Q: What does r2SCAN give for the (001) platinum monosilicide surface [P4/nmm] (Pt-terminated, with Si beneath)?
A: The perpendicular relaxation of the outermost platinum atoms away from the slab's central plane is -0.15 angstrom.

Q: What does r2SCAN+rVV10 give for ZrAs<sub>2</sub>Te [Pm]?
A: The calculated minimum direct band gap is 0.44 eV and the calculated band gap in the presence of spin-orbit coupling is 0.00 eV.

Task: estimate the r2SCAN result for SrVHTeO<sub>6</sub> [P2<sub>1</sub>/c] (300 K).
Answer: lattice thermal conductivity κ<sub>L</sub> in the a direction 1.2 W/(m K), κ<sub>L</sub> along b 2.4 W/(m K) and lattice thermal conductivity along the c axis 1.1 W/(m K)

Task: estimate the HSE06, as a correction to r2SCAN+U+rVV10 result for the (001) WSiO<sub>5</sub> surface [P4/n].
Answer: surface ionization potential from the HSE06 hybrid functional 9.93 eV and electron affinity χ of the lowest-energy surface calculated with HSE06 5.12 eV

Task: estimate the HSE06 result for the point defect V<sub>Sr</sub> in strontium titanium trioxide [R-3c] (remark: By its imaginary polar vibration the perfect crystal would distort at 0 K, and these numbers are for the undistorted form).
Answer: (2+/2-) CTL above the VBM 0.66 eV and (2+/2-) CTL below the CBM 2.75 eV

Task: estimate the HSE06 result for a substitutionally disordered alloy of Sc<sub>2</sub>S<sub>2.25</sub>Se<sub>0.75</sub> [Fddd].
Answer: calculated band gap in the presence of spin-orbit coupling 1.72 eV, calculated minimum direct band gap 1.81 eV, calculated band-gap bowing 0.37 eV and bowing parameter with spin-orbit coupling 0.44 eV

Task: estimate the r2SCAN result for V4Al23 [P63/mmc] (at 600 K).
Answer: frequency at which the normalised accumulated lattice thermal conductivity reaches 50% 78 cm⁻¹ and frequency at which the normalised accumulated lattice thermal conductivity reaches 90% 192 cm⁻¹

Task: estimate the r2SCAN result for BaPt<sub>2</sub>Al [Pmmn].
Answer: bulk resistivity times mean free path along the axis where the product is largest 94.8 ×10⁻¹⁶ Ω m²

Q: What does r2SCAN give for NdPt<sub>2</sub>B [P6<sub>2</sub>22]?
A: The plasma frequency is 2.24 eV, the rms band velocity at the Fermi level is 3.57 ×10⁵ m/s, the resistivity–mean free path product (ρλ) is 39.7 ×10⁻¹⁶ Ω m², the minimum unscreened plasma frequency is 1.98 eV, the largest intraband plasma frequency is 2.67 eV and the electrical resistivity times electron mean free path (ρ·λ) for transport along the best axis is 26.9 ×10⁻¹⁶ Ω m².

Q: What does r2SCAN give for Cu2BeGeSe4 [I-42m]?
A: The main component V<sub>zz</sub> of the EFG tensor at Cu is -2.12 ×10²¹ V/m², the η<sub>Q</sub>(Cu) is 0.00, the absolute value of the nuclear quadrupole coupling constant of copper is 11.3 MHz, the highest Cu NQR frequency is 5.63 MHz, the main component V<sub>zz</sub> of the EFG tensor at Be is 0.05 ×10²¹ V/m² and the η<sub>Q</sub>(Be) is 0.00.

Task: estimate the r2SCAN result for Cs<sub>2</sub>Rb<sub>3</sub>AtO<sub>6</sub> [C2/m].
Answer: effective mass of holes at an angle of 3° to [101] 6.0 m_e, effective mass of holes at an angle of 3° to [10−1] 7.8 m_e and hole effective mass along [010] 20 m_e

Q: What does r2SCAN give for InPSnS [R3m]?
A: The average DOS within approximately ±0.2 eV of the Fermi level is 0.155 states/eV per atom and the ⟨v<sub>F</sub>⟩ is 4.926 10⁵ m/s.

Q: What does r2SCAN give for Ba<sub>2</sub>RhNbO<sub>6</sub> [Fm-3m]?
A: The n(Ba 5p) per atom summed over filled states is 5.9, the normalized first moment of the occupied Ba 5p projected density of states about the VBM is -11.44 eV, the n(Rh 4d) per atom summed over filled states is 7.2, the normalized first moment of the occupied Rh 4d projected density of states about the VBM is -2.59 eV, the n(Nb 4d) per atom summed over filled states is 2.7 and the normalized first moment of the occupied Nb 4d projected density of states about the VBM is -4.73 eV.

Task: estimate the HSE06 result for Hg<sub>6</sub>Zn<sub>3</sub>TeS<sub>5</sub>Se<sub>3</sub> [Cm] (dopants on mutually distant sites) (remark: doubtful: the reference from which the result counts may be unsound).
Answer: energy of the pair relative to the two isolated defects -0.161 eV

Task: estimate the r2SCAN result for Ga<sub>2</sub>SbP [I-42d].
Answer: magnetic moment 0.0 μ_B/atom

Experiment gives Co2FeGe (Fm-3m) a = 5.743 Å (powder X-ray diffraction).
Task: estimate the r2SCAN0 result for Heusler Co2FeGe [Fm-3m].
Answer: lattice parameter a 5.696 angstrom

Q: What does r2SCAN with spin–orbit coupling give for CB electrons in cubic perovskite barium zirconium oxide?
A: The maximum power factor per unit relaxation time (PF/τ) at 300 K is 13 ×10¹⁰ W/(m K² s), the maximum power factor per unit relaxation time (PF/τ) at 600 K is 42 ×10¹⁰ W/(m K² s) and the maximum power factor per unit relaxation time (PF/τ) at 900 K is 79 ×10¹⁰ W/(m K² s).

Q: What does r2SCAN give for CuSi<sub>2</sub>P<sub>3</sub> [Cc]?
A: The bulk elastic modulus is 105 GPa.

Task: estimate the r2SCAN result for Ba<sub>2</sub>ScO<sub>3</sub>Cl [P4/nmm].
Answer: density-of-states mass of conduction electrons 0.67 m_e, effective density of states in the conduction band at 300 K 1.4e+19 per cm³, energy distance from the lowest conduction band to the next 0.37 eV, hole effective mass 2.4 m_e, hole DOS effective mass 4.3 m_e and VB effective density of states at 300 K 2.2e+20 per cm³

Task: estimate the r2SCAN with HSE06 band edges result for the point defect S<sub>i</sub> in AgBS<sub>2</sub> [R3c] (Δμ at the growth limit of lowest defect ΔH<sub>f</sub>) (remark: further charges may be stable).
Answer: defect formation enthalpy with the Fermi energy at midgap 0.92 eV

Q: What does r2SCAN give for interstitial gold (Au<sub>i</sub>) diffusion in hexagonal lanthanum sesquioxide (q = -1) (remark: In r2SCAN a form with the displaced host atom further from the guest, or the host further rearranged, lies up to 0.2 eV below the lowest compact form)?
A: The E<sub>m</sub> in the (0 0 1) plane is 0.88 eV and the upper limit of the migration energy for three-dimensional diffusion is 2.00 eV.

Experimentally, PbSnO3 (Fd-3m) has a band gap of 2.8 eV (powder, UV-vis diffuse reflectance).
Q: What does HSE06 give for lead metastannate [R3m]?
A: The calculated energy band gap is 2.6 eV.

Q: What does HSE06, of the electrons alone, at long wavelengths give for LaTa<sub>3</sub>O<sub>6</sub> [P6<sub>3</sub>22]?
A: The birefringence δ is 0.857 and the real part of the refractive index is 2.687.

Q: What does r2SCAN with HSE06 band edges give for the point defect O<sub>i</sub> in cesium scandium double molybdate [P-3m1]?
A: The (-/2-) CTL above the VBM is 3.52 eV and the (-/2-) CTL below the CBM is 1.69 eV.

Q: What does r2SCAN+rVV10 give for Ba<sub>6</sub>Bi<sub>2</sub>SbN [P2<sub>1</sub>/c]?
A: The density-of-states mass of conduction electrons is 0.21 m_e, the effective density of states in the conduction band at 300 K is 2.5e+18 per cm³, the energy distance from the lowest conduction band to the next is 0.29 eV, the hole effective mass is 1.4 m_e, the hole DOS effective mass is 3.1 m_e and the VB effective density of states at 300 K is 1.4e+20 per cm³.

In the lab, Ba(IO3)2·H2O (C2/c) shows a formation enthalpy of -1337 kJ/mol for Ba(IO3)2(H2O) (monoclinic, 298 K).
Task: estimate the LAK result for Ba(IO<sub>3</sub>)<sub>2</sub>·H<sub>2</sub>O [C2/c].
Answer: ΔH<sub>f</sub> -1.2 eV atom⁻¹

Q: What does optPBE-vdW give for YAgCuCd [F-43m] (remark: without LO-TO splitting)?
A: The highest phonon wavenumber at q = 0 (without LO–TO splitting) is 164 cm⁻¹.

Q: What does r2SCAN+U give for lithium chromate(V) [Pc]?
A: The effective mass of holes at an angle of 12° to [10−1] is 7.2 m_e, the effective mass of holes at an angle of 20° to [101] is 23 m_e and the hole effective mass along [010] is 27 m_e.

Task: estimate the r2SCAN result for MgHgS<sub>2</sub> [P-4m2].
Answer: conduction-band density of states effective mass 0.19 m_e, density of states effective mass of holes m<sub>dh</sub> 1.81 m_e, minimum CB to CB+1 separation ΔE<sub>min</sub> around the CBM 2.63 eV, electron effective mass in the lightest direction 0.18 m_e, effective electron mass m<sub>n</sub>* in the direction of largest mass 0.22 m_e and energy separation between the CBM and the opposite-spin conduction band edge 0.00 eV

Q: What does r2SCAN+rVV10 give for Li2BeI4 [Pnma]?
A: The ΔH<sub>f</sub> is -1.1 eV atom⁻¹.

Experiment gives Si (Fd-3m) a defect level below the conduction band of 0.034 eV (for Li, donor, interstitial).
Q: What does HSE06 give for the point defect Li<sub>i</sub> in diamond cubic elemental silicon?
A: The (+/0) CTL above the VBM is 1.12 eV and the (+/0) CTL below the CBM is 0.03 eV.

Task: estimate the DD-RSH-CAM result for Be on Al's site in α-AlF3 [R-3c].
Answer: (3+/2+) CTL above the VBM 2.86 eV and (3+/2+) CTL below the CBM 12.78 eV